Simulation summary

L12 Pt3Cr (space group Pm-3m, #221) was studied in SCAN, where its spin magnetic moment of Cr equals 3.00 μB and its spin magnetic moment of Pt equals 0.04 μB. In experiments on Pt3Cr (Pm-3m), the ordered moment is 2.88 μB (for Cr, polarized neutron diffraction) and the ordered moment is 0.27 μB (Cu3Au (L1_2) type, for Pt, 298 K, antiparallel to Cr moment, neutron diffraction).
tetragonal Cr5Si3 (space group I4/mcm, #140) was studied in r2SCAN meta-GGA, where its spin magnetic moment of Cr equals 2.33 μB and its spin magnetic moment of Si equals 0.01 μB.
Within MS2, rhombohedral Cr2(SO4)3 (chromium(III) sulfate) (space group R-3, #148) is found to have a spin magnetic moment of Cr of 2.38 μB.
Within HSE06 hybrid DFT, cubic ZnCr2O4 (zinc chromite) (space group Fd-3m, #227) is found to have a spin magnetic moment of Cr of 2.45 μB.
Within MS2, orthorhombic SmCrO3 (samarium chromite) (space group Pnma, #62) (remark: 4f moments left out) is found to have a spin magnetic moment of Cr of 2.29 μB.